DFT results

r²SCAN run on intermetallic Pd4Au5 (Immm) finished: volume = 16 Å³ per atom
r²SCAN run on CuSc0.267In0.733O2 (R-3m), random substitutional alloy finished: volume = 13 Å³ per atom
r²SCAN+D3(BJ) run on H4SnP2F2 (C2/m) finished: volume = 14 Å³ per atom
r²SCAN run on intermetallic Sc3Rh4Zn (R-3m) finished: volume = 16 Å³ per atom
HSE06 run on intermetallic W5Au (Cmmm) finished: volume = 16 Å³ per atom
r²SCAN run on yttrium rhodium germanide Y3RhGe2 (Pnma) finished: volume = 23 Å³ per atom
PBEsol+U run on MgPt4Ag (F-43m) finished: volume = 17 Å³ per atom
MACE-MPA-0 (machine-learned potential) run on silver cerium nitride Ag2CeN2 (P-3m1), under biaxial strain of -2.4% in the (0001) plane finished: volume = 16 Å³ per atom
r²SCAN run on hafnium nickel silicide Hf6NiSi2 (P-62m) finished: volume = 19 Å³ per atom
r²SCAN+rVV10 run on C7H4F2O2 (P2_1/c) finished: volume = 10 Å³ per atom
r²SCAN run on iron cobalt germanide Fe2Co3Ge (P-3m1) finished: volume = 12 Å³ per atom
r²SCAN run on intermetallic CePd2Al8 (C2/m) finished: volume = 18 Å³ per atom
r²SCAN run on Ba4N2FBr (C2/m) finished: volume = 26 Å³ per atom
LDA run on tin selenide (P3m1) (remark: doubtful: it relaxed to a cell whose proportions differ from the given one's by over 8%) finished: volume = 27 Å³ per atom [experiment: SnSe (Fm-3m): volume = 27.27 Å³/atom (diffraction)]
r²SCAN run on NiP3 (Im-3) finished: volume = 15 Å³ per atom [experiment: volume = 14.92 Å³/atom (diffraction)]
r²SCAN run on Pt7Au (Fm-3m) finished: volume = 16 Å³ per atom
r²SCAN run on lanthanum platinum antimonide La5Pt2Sb (I4/mcm) finished: volume = 30 Å³ per atom
r²SCAN+D3(BJ)-ATM run on InB3Sb2As2 (Amm2), under biaxial strain of -4.5% in the (001) plane finished: volume = 18 Å³ per atom
r²SCAN run on HgMg5Se4Te2 (P3m1) finished: volume = 29 Å³ per atom
rev-vdW-DF2 run on potassium copper fluoride KCuF2 (I-42d) finished: volume = 16 Å³ per atom
r²SCAN+U run on lithium cobalt manganese oxide Li4CoMn3O8 (C2/m) finished: volume = 9 Å³ per atom
GAM run on barium gold oxide Ba2AuO3 (Immm) finished: volume = 20 Å³ per atom
MACE-MPA-0 (machine-learned potential) run on Y3RhAgPdGa3 (P-6) finished: volume = 20 Å³ per atom
r²SCAN run on magnesium lead sulfide Mg3Pb5S8 (R3m) finished: volume = 30 Å³ per atom